crystal & space group & system & functional & remark & volume per atom [Å^3/atom] & observed \\
\hline
PuCs2As2O6 & C2/m & - & r2SCAN+rVV10 & - & 20.5 & - \\
Co6GeSi & P4/mmm & - & r2SCAN meta-GGA & - & 11.0 & - \\
H4Si3O4 & P21/c & - & r2SCAN+D4 & - & 12.3 & - \\
RuRh2O6 & P42/mnm & - & r2SCAN meta-GGA & - & 10.4 & - \\
ε1-Cu3Ge & Pmmn & - & r2SCAN meta-GGA & - & 12.4 & - \\
AuLaCa2 & Cmcm & - & r2SCAN meta-GGA & - & 33.4 & - \\
Zn3CoN & P4/mmm & - & TM & - & 12.3 & - \\
Li2Ac3Tl4 & C2/m & - & r2SCAN meta-GGA & - & 30.4 & - \\
Ni3Co7 & Amm2 & - & r2SCAN meta-GGA & - & 10.7 & - \\
hexagonal molybdenum phosphide & - & - & HSE03 & - & 14.1 & volume 14.35 Å³/atom (diffraction) \\
Zn12As7Te2 & C2/m & - & r2SCAN meta-GGA & - & 21.9 & - \\
Bi3ScSb2Te9 & P3m1 & -0.5% strain applied along the [11-20] axis & r2SCAN+D3(BJ) & - & 33.3 & - \\
HfMg5Sc4 & P4/mmm & - & r2SCAN meta-GGA & - & 22.8 & - \\
NiMn5O12 & C2/m & - & r2SCAN+U+rVV10 & - & 10.3 & - \\
CuAlSSe & I-42d & configurationally random alloy & r2SCAN meta-GGA & - & 19.9 & - \\
RbKSe2O8F2 & P1 & (010)-plane biaxial strain: -2% & HSE06 hybrid DFT & - & 17.4 & - \\
Al3Au8Ag2 & Cmmm & - & r2SCAN meta-GGA & - & 18.6 & - \\
Pd24Co7As & Pm-3m & - & r2SCAN meta-GGA & - & 14.3 & - \\
Pt5La2Si2 & P4/mmm & - & PET-OMat-S (machine-learned potential) & - & 18.9 & - \\
Be36C36AsN71 & Fmm2 & - & r2SCAN meta-GGA & - & 9.6 & - \\
AlKSiO4 & I-4 & (001)-plane biaxial strain: -0.5% & r2SCAN meta-GGA & - & 15.3 & unstrained AlKSiO4 (P63): volume 14.32 Å³/atom (diffraction) \\
NbTa & I41/amd & - & r2SCAN meta-GGA & - & 18.0 & - \\
Ba2Cu3AuSb4 & P-4m2 & - & r2SCAN meta-GGA & - & 24.4 & - \\
Be4Se3O & P-43m & - & PET-OMat-S (machine-learned potential) & - & 14.3 & - \\
MoGe & Pnma & - & r2SCAN meta-GGA & - & 16.1 & - \\
Ag2ZrSi2 & Fmmm & - & DFT (PBEsol) & doubtful: it relaxed to a cell whose proportions differ from the given one's by over 8% & 16.6 & - \\
ZnIrMg2Sr & P4/mmm & - & r2SCAN meta-GGA & - & 24.4 & - \\
ZnCu5Se & P4/mmm & - & AM05 & - & 13.4 & - \\
ZnCd2BeS4 & R3m & -2.4% strain applied along the [11-20] axis & PET-OMAD-S+D3(BJ) (machine-learned potential) & - & 19.8 & - \\
CoPtO2 delafossite & - & - & OFR2 & - & 10.1 & - \\
AlRbBr6 & P1 & - & r2SCAN+rVV10 & - & 34.5 & - \\
Al2ZrSi & Cmcm & - & DFT (PBEsol) & - & 16.5 & - \\